r2SCAN meta-GGA predicts that Co4Mn3Ge (No. 139) has a density of 8.15 g/cm³, an energy above competing phases of 141 meV/atom, a cohesive energy of 4.15 eV/atom and a states at Fermi level of 0.48 per eV per atom. r²SCAN+U gives CaMn2O10P2 (No. 70) a Curie Weiss temperature of -289 K. r²SCAN+rVV10 predicts that Dy2LiCsS4 (No. 63) (remark: 4f levels left out) has an energy above hull of 15 meV/atom and a density of 5.06 g/cm³. r²SCAN+U gives NiBi2O6 (No. 58) (evaluated at temperature T = 300 K) a lattice thermal conductivity (a) of 9.5 W/(m K), a lattice thermal conductivity (b) of 20 W/(m K) and a lattice thermal conductivity (c) of 10 W/(m K). DFT-LDA predicts that 2H-tin disulfide has an energy of formation of -0.43 eV/atom. In the lab, SnS2 (P-3m1) shows a formation enthalpy of -150 kJ/mol (298 K, thermochemical tables). r²SCAN+rVV10 gives amorphous As44Ge16P7Se33 (remark: a learned potential made the glass; this method failed its lab check; its conductivities tend to be low) a Allen-Feldman thermal conductivity (100 K) of 0.146 W/(m K), a Allen-Feldman thermal conductivity (150 K) of 0.156 W/(m K), a Allen-Feldman thermal conductivity (200 K) of 0.160 W/(m K), a Allen-Feldman thermal conductivity (250 K) of 0.162 W/(m K), a Allen-Feldman thermal conductivity (400 K) of 0.164 W/(m K) and a Allen-Feldman thermal conductivity (500 K) of 0.165 W/(m K). r2SCAN meta-GGA predicts that ZnBiP14 (Pnma) has an electrons per atom (filled shells, P 3p) of 3.4 and a band centre from the Fermi level (filled shells, P 3p) of -5.37 eV. HSE06 hybrid DFT predicts that PaCBr (No. 12) has a computed least direct gap of 0.71 eV. r²SCAN+rVV10 predicts that polar orthorhombic zirconia(100) covered by indium phosphate (011) has a work of separation of 1.36 J/m², a shortest distance across of 2.13 Å and an interface dipole of 0.11 eV. r²SCAN with HSE06 band edges gives crystalline AuNb on amorphous HfO2 with 2 O/nm² between them (remark: a learned potential made the glass; doubtful) a hole barrier of 3.824 eV. r²SCAN+rVV10 predicts that Cs3Pr2SmSe6 (C2/m) has a hole mass (along b) of 0.60 m_e, a hole mass (along a) of 0.60 m_e and a hole mass (normal to the ab plane) of 3.5 m_e. r²SCAN + spin-orbit coupling predicts that Pb2Rb3Br3Cl4 (No. 44) has a valence spin splitting of 3 meV, a valence spin splitting coefficient α of 0.06 eV Å, a conduction spin splitting of 72 meV and a conduction spin splitting coefficient α of 1.3 eV Å.